First-principles data

1. Mo, +1.6% equibiaxial strain in (111): revTPSS volume 15.8 Å³/atom; vs measured: unstrained Mo (Im-3m): volume = 15.58 Å³/atom (diffraction)
2. MgTaPtAu [I-4m2, tetragonal]: PET-OMat-S (machine-learned potential) volume 17.0 Å³/atom
3. Zr6AgIn [Pm-3, cubic]: HSE06 hybrid DFT volume 21.8 Å³/atom
4. Hf6NiAlSb [I4cm]: r2SCAN meta-GGA volume 20.0 Å³/atom
5. AlS [P63/mmc]: r2SCAN meta-GGA volume 22.7 Å³/atom
6. TaMoAs2 [Imm2, orthorhombic], +1% equibiaxial strain in (100): rSCAN volume 16.9 Å³/atom
7. Ti3Te4 [R-3m, rhombohedral]: DFT-LDA volume 24.0 Å³/atom
8. B2 PdCu: AM05 volume 12.9 Å³/atom; vs measured: volume = 13.34 Å³/atom (diffraction)
9. CoPdSn4 [R-3m]: r2SCAN meta-GGA volume 20.9 Å³/atom
10. antifluorite Li2Se: r2SCAN meta-GGA volume 17.9 Å³/atom; vs measured: volume = 18.05 Å³/atom (diffraction)
11. NaInSnF6 [P4_2nm, tetragonal]: r2SCAN meta-GGA volume 16.0 Å³/atom
12. GaSb5Te9 [P3m1, trigonal]: rVV10 volume 33.2 Å³/atom
13. Hf2Co3NiSi4 [C222, orthorhombic]: HISS volume 12.9 Å³/atom
14. RuAl5 [P-3m1]: PET-OMat-S (machine-learned potential) volume 15.8 Å³/atom
15. Ni3B2 [Immm, orthorhombic]: PET-OMat-S (machine-learned potential) volume 8.6 Å³/atom
16. K3AsS3 [P2_13, cubic]: HSE06 hybrid DFT volume 30.3 Å³/atom